When Rb2HgF5 (P4/mmm, #123) (fixed Cs2HgF5 cell) is calculated with PBEsol (remark: without LO-TO splitting), the highest zone-center phonon is 418 cm-1.

When Sr4O(SeO3)Se2 (Pm, #6) is calculated with r²SCAN (remark: without LO-TO splitting), the highest zone-center phonon is 714 cm-1.

When Rb3P6N11 (P4_132, #213) is calculated with r²SCAN (remark: without LO-TO splitting), the highest zone-center phonon is 1264 cm-1.

When SrPdIrO6 (P-31c, #163) is calculated with r²SCAN (remark: without LO-TO splitting), the highest zone-center phonon is 699 cm-1.

When Rb2NaAuO (P4/mmm, #123) is calculated with PBEsol (remark: without LO-TO splitting), the highest zone-center phonon is 414 cm-1.

We ran r²SCAN on Ti3WPd2 (Cmmm, #65) (remark: without LO-TO splitting) and found that its highest zone-center phonon is 261 cm-1.

When Pt3Au2Cu (P-3m1, #164) is calculated with HSE06 (remark: without LO-TO splitting), the highest zone-center phonon is 231 cm-1.

We ran PBEsol+U on ZnV2O4 (I4_1/a, #88) (remark: without LO-TO splitting) and found that its highest zone-center phonon is 663 cm-1.

We ran MACE-MPA-0 (machine-learned potential) on Hf5Au3 (P4/mmm, #123) (remark: without LO-TO splitting) and found that its highest zone-center phonon is 153 cm-1.

When Ti3AlN2 (P6_3/mmc, #194) is calculated with SevenNet-l3i5 (machine-learned potential) (remark: without LO-TO splitting), the highest zone-center phonon is 571 cm-1.

When lithium peroxide (Li2O2) (P-6m2, #187) is calculated with r²SCAN (remark: without LO-TO splitting), the highest zone-center phonon is 840 cm-1. In the lab, Li2O2 (P63/mmc) shows a highest zone-centre phonon of 790 cm⁻¹ (powder, Raman).

We ran r²SCAN on paralstonite barium calcium carbonate (remark: without LO-TO splitting) and found that its highest zone-center phonon is 1516 cm-1. When BaCa(CO3)2 (P21/m) is measured, the highest zone-centre phonon is 1511 cm⁻¹ (295 K, Raman scattering).

We ran r²SCAN on CsZnAs (C2/m) (at 1 GPa) (remark: without LO-TO splitting) and found that its highest zone-center phonon is 272 cm-1.

We ran SevenNet-l3i5 (machine-learned potential) on Mn3Mg2STe4 (R3m, #160) (remark: not the ground state; without LO-TO splitting) and found that its highest zone-center phonon is 294 cm-1.

We ran SevenNet-0 (machine-learned potential) on Sc4ZrO (C2/c, #15) (remark: without LO-TO splitting) and found that its highest zone-center phonon is 302 cm-1.

When ordered CaTe0.25Se0.75 (R-3m, #166) (fixed Sr4TeSe3 cell) is calculated with r²SCAN (remark: without LO-TO splitting), the highest zone-center phonon is 213 cm-1.